Computed values

Q: What does PBE give for wurtzite ZnO (at 12 GPa)?
A: The theoretical min. direct gap is 0.925 eV.
As measured, ZnO (P63mc) at ambient pressure has a band gap of 3.37 eV (powder, 10 K, photoluminescence).

Q: What does PBEsol give for CaCd2P2 (P-3m1, No. 164)?
A: The lowest zone-center optical phonon frequency (negative if imaginary) is 76.14 1/cm, the orientation-averaged phonon thermal conductivity at 300 K is 3.502 W/(m·K), the phonon thermal conductivity perpendicular to the c-axis at 300 K is 3.748 W/(m·K), the κph ∥ c at 300 K is 3.009 W/(m·K) and the mean κ_lat of the monoisotopic crystal at T = 300 K is 3.550 W/(m·K).

Q: What does r2SCAN+rVV10 give for K2LiLaBi2 (P-4m2, No. 115)?
A: The formation energy is -0.8 eV per atom.

Task: estimate the HSE06 result for a free-standing 2D crystal of BN.
Answer: valence band maximum below the vacuum level 6.6 eV